First-principles data

According to r2SCAN+SOC, electrons in the conduction band of La3Ga3Al2SnO14 [P321] has a highest power factor over relaxation time (300 K) of 2.7 ×10¹⁰ W/(m K² s), a highest power factor over relaxation time (600 K) of 7.3 ×10¹⁰ W/(m K² s) and a highest power factor over relaxation time (900 K) of 12 ×10¹⁰ W/(m K² s).
According to EV93, Cs2KInH4 [Cm] has a mean electron effective mass of 0.69 electron masses.
At the the study of a defect in HSE06 (with r2SCAN's lattice and size correction) level, interstitial H in Be2PoTe [I-42d] shows a defect's donor level by HSE06, below the conduction-band bottom of 1.80 eV, a defect's acceptor level by HSE06, above the valence-band top of 0.58 eV, a defect's deepest level by HSE06, from the nearer band edge of 0.58 eV and a formation energy of interstitial H⁺ at the valence-band top, from H2 gas, by HSE06 of 1.55 eV.
According to DFT (r2SCAN), La4N3S [R-3m] has a unscreened plasma energy of free electrons of 2.86 eV, a least unscreened plasma energy over polarisations of 1.00 eV, a lowest plasmon of 1.36 eV, an interband onset of 0.39 eV, a width of clear window above plasmon of 0.86 eV and a sunlight absorbed by an opaque piece of 66 %.
At the DFT (r2SCAN) level, tetragonal Mn2NiGa [I-4m2] shows a plasma frequency of 3.10 eV, a rms Fermi velocity of 2.63 ×10⁵ m/s, a resistivity times mean free path of 15.6 ×10⁻¹⁶ Ω m², a lowest plasma frequency of 3.05 eV, a highest plasma frequency of 3.19 eV and a resistivity times mean free path along best axis of 15.0 ×10⁻¹⁶ Ω m².
According to HSEsol, an As_Ge center (4-fold site) in Ca2Ir4InGe3 [P-4m2] (doped with 16.7% arsenic) has a density of states within about 0.4 eV of the Fermi level of 0.340 states/eV per atom.
At the r2SCAN+U level, BaFe4O7 [P6_3/m] (evaluated at temperature T = 600 K) shows a frequency below which heat is carried in 100 nm grains (50%) of 67 cm-1 and a frequency below which heat is carried in 100 nm grains (90%) of 276 cm-1.
At the r2SCAN+rVV10 level, SrRhBi2 [Cmcm] shows a states at Fermi level with spin-orbit coupling of 0.40 per eV per atom.
According to DFT (r2SCAN), CoHC5O4 [C2/m] has a volume of 9.9 Å³ per atom. In experiments on CoHC5O4 (C2/m), the volume is 10.00 Å³/atom (150 K, diffraction).
At the DFT (r2SCAN) level, NbRuPtCu [Pmmm] shows a states at the Fermi level per eV per atom of its element (Nb 4d) of 0.42, a states at the Fermi level per eV per atom of its element (Ru 4d) of 0.16, a states at the Fermi level per eV per atom of its element (Pt 5d) of 0.10 and a states at the Fermi level per eV per atom of its element (Cu 3d) of 0.061.
At the r2SCANh level, SrFeN2 [P2_1] shows a net magnetic moment of 0.25 μB per atom.
At the r2SCAN+rVV10 level, t-ZrO2 (100) with a B3 AlSb (110) overlayer shows a work of separation of 1.12 J/m², a shortest distance across of 1.76 Å and an interface dipole of 2.48 eV.
At the r2SCAN+rVV10 level, SrLa2As3 [P-3m1] shows an electrons per atom (filled shells, La 5d) of 2.0, an electrons per atom (filled shells, La 4f) of 0.2, a band centre from the Fermi level (filled shells, La 4f) of -0.68 eV, an electrons per atom (filled shells, As 4s) of 1.6, a band centre from the Fermi level (filled shells, As 4s) of -9.09 eV and an electrons per atom (filled shells, As 4p) of 4.1.
According to SOGGA, EuMn2Bi2 [P-3m1] (remark: not the ground state) has a net magnetic moment of 3.06 μB per atom.
At the HSE06+SOC level, hole transport in Y2O2(O2) [C2/m] shows a Seebeck coefficient at 300 K (doping 1e+18 per cm³) of 710 μV/K, a Seebeck coefficient at 300 K (doping 1e+19 per cm³) of 512 μV/K, a Seebeck coefficient at 300 K (doping 1e+20 per cm³) of 317 μV/K and a Seebeck coefficient at 300 K (doping 1e+21 per cm³) of 142 μV/K.
At the DFT (r2SCAN) level, Ba3Cu2 [P-3m1] shows a shear modulus of 9.9 GPa, a Young's modulus of 25.4 GPa, a Poisson ratio of 0.28, a density of 4.93 g/cm³, a hydrostatic bulk modulus of 19.2 GPa and a universal anisotropy index of 1.7.
At the DFT (r2SCAN) level, Mg5Zn(NO3)(OH)7F4 [P21] shows a net magnetic moment of 0.00 μB per atom.
According to DFT (r2SCAN), Ta2InSe2S2 [Cc] (ordered Cc structure with 57% unlike-atom pairs) has a density of 6.950 g/cm³, a mean distance to the nearest neighbour of 2.564 Å, a lattice constant a of 6.834 Å, a lattice constant b of 16.50 Å, a lattice constant c of 6.838 Å and a β of the conventional cell of 120.0 °.
According to DFT (r2SCAN), a Fr_i^0 center in FrAgS [Cmcm] (24-atom supercell, elemental reference states) has a formation energy of 2.36 eV.
According to r2SCAN+rVV10, amorphous zinc magnesium gallium aluminum oxide (Zn0.57Mg0.2Ga0.14Al0.09O1.115) (remark: a learned potential made the glass) has a density of 4.73 g/cm³.
At the r2SCAN+U level, Mn2NbV3O12 [P1] shows a nearest neighbours (V–O) of 1.67 Å, a nearest neighbours (Nb–O) of 1.82 Å and a nearest neighbours (Mn–O) of 2.05 Å.
According to hybrid DFT (HSE06), RbCu2I3 [Pnma] has a computed band gap of 3.62 eV.
According to DFT (r2SCAN), SrMn4S8 [R-3m] has a resistivity times mean free path along worst axis of 198 ×10⁻¹⁶ Ω m² and a spin polarisation of current of 14 %.
At the DFT (r2SCAN) level, a (111) slab of Li3LaN2 [Pmc2_1] shows a surface energy of 1.00 J/m².